DFT results

Crystal & Symmetry & Case & Method & Calculated band gap [eV] & experimental value \\
\hline
LiAlH$_4$ & P3$_1$21 & - & r²SCAN & 5.7 & - \\
wolframite NiWO$_4$ & - & ferromagnetic order & mBJ & 2.9 & NiWO4 (P2/c): optical gap = 3.0 eV (from a Tauc plot that assumes an indirect gap, at room temperature, by optical absorption, on a platelet of compacted powder) \\
Pb2F2ClBr & P4mm & -3% uniaxial strain along [100] & HSE & 4.1 & - \\
MoSeTe & - & sheet, +2.4% biaxial strain in its plane & r²SCAN & 1.1 & - \\
Tl$_4$SrV$_2$O$_8$ & C2 & - & G0W0 with spin-orbit coupling & 3.9 & - \\
Na$_3$POS$_3$ & Cmc2$_1$ & - & GW (G₀W₀@r2SCAN) & 5.4 & - \\
KYS$_2$ & R$\bar{3}$m & - & HSE06@PBE & 3.4 & KYS2 (R-3m): band gap = 4.01 eV (doped, band edge in photoluminescence excitation) \\
cristobalite-type BPO$_4$ & - & -1.6% isotropic strain within the (001) plane & HSE06@PBE & 9.5 & - \\